compound	space group	measured	method	calculated energy gap [eV]
Ag2ZnSiS4	Pc	optical gap 3.28 eV (at an unstated temperature, by diffuse reflectance spectroscopy)	HSE06	2.96